{"compound": "BaSn₂O₃", "space_group": "C2/c, monoclinic", "method": "DFT (r2SCAN)", "remark": "has imaginary modes", "softest phonon mode frequency (negative if unstable) [cm-1]": -14, "highest phonon frequency ω_max [cm-1]": 673, "highest LO phonon frequency at Γ [cm-1]": 673}
{"compound": "Sm2Mn3Sb4S12", "space_group": "C2/m", "method": "MS2", "cell volume per atom [Å³/atom]": 21.6, "experiment": "volume 22.05 Å³/atom (293 K, diffraction)"}
{"compound": "CuIn₅Se₄S₄", "space_group": "P4̄2m, tetragonal", "method": "r2SCAN+rVV10", "electron band mass [m_0]": 0.16}
{"compound": "ZrRh₂Zn", "space_group": "Fm3̄m, cubic", "method": "DFT (r2SCAN)", "ε2^inter(3 eV)": 14, "ε2^inter(5 eV)": 13}
{"compound": "ZrNbMoIr", "space_group": "F4̄3m, cubic", "method": "DFT (r2SCAN)", "remark": "metallic, and in good metals electrons carry most of the heat", "electronic thermal conductivity from the Wiedemann–Franz law at 300 K [W/(m·K)]": 51, "bulk-to-shear modulus ratio": 2.21, "longitudinal sound velocity [km/s]": 5.54, "transverse sound velocity [km/s]": 2.94, "average sound speed v_avg [km/s]": 3.29, "Debye temperature TD [K]": 380, "minimum lattice thermal conductivity [W/(m·K)]": 0.96}
{"compound": "Ag5ZnAl6", "space_group": "Cmmm", "method": "DFT (r2SCAN)", "Fermi-level density of states [per eV per atom]": 0.35}
{"compound": "Fe₂AgGa₃", "space_group": "P4/mmm, tetragonal", "method": "hybrid DFT (HSE06)", "remark": "doubtful: it relaxed to a cell whose proportions differ from the given one's by over 8%", "DOS near EF (about ±0.2 eV) [states/eV per atom]": 0.245, "spin polarization near EF [%]": -6.16, "largest on-site spin moment [μ_B]": 2.742}
{"compound": "CrTiGeO₆", "space_group": "P4₂nm, tetragonal", "method": "r2SCAN+U shifted to the HSE06 gap", "n⊥c (λ = 589 nm)": 3.02, "refractive index for 589 nm light polarised parallel to the c-axis": 3.15}
{"compound": "RbGa3", "space_group": "I-4m2", "method": "DFT (r2SCAN)", "maximum longitudinal piezoelectric modulus e [C m⁻²]": 0.10, "maximum d33 over all directions [pC/N]": 1.8, "largest shear piezoelectric modulus d [pC/N]": 4.8, "magnitude of the hydrostatic piezoelectric coefficient dh [pC/N]": 0.0, "maximum g33 over all directions [mV m/N]": 7.1, "largest electromechanical coupling k_t² [%]": 0.1}
{"compound": "FrKTiCl₆", "space_group": "F4̄3m, cubic", "method": "PET-MAD-S 1.6 (machine-learned potential)", "G_VRH [GPa]": 7.28, "polycrystalline Young's modulus (Hill) [GPa]": 19.07, "C11 [GPa]": 23.08, "C12 [GPa]": 13.56, "C44 [GPa]": 9.68, "ν_VRH": 0.310}
{"compound": "monoclinic Cu₂SiS₃", "system": "Cu vacancy diffusion, ion charge: 1, path: the easiest", "method": "r2SCAN on a learned potential's paths", "diffusion energy barrier [eV]": 0.66}
{"compound": "MnSn₂SbO₈", "space_group": "Cmmm, orthorhombic", "system": "Al substituting for Sn, substituted fraction x = 1/4", "method": "hybrid DFT (HSE06)", "DOS near EF (about ±0.4 eV) [states/eV per atom]": 0.000, "total spin moment ms of the cell [μ_B]": 7, "largest on-site spin moment [μ_B]": 3.516}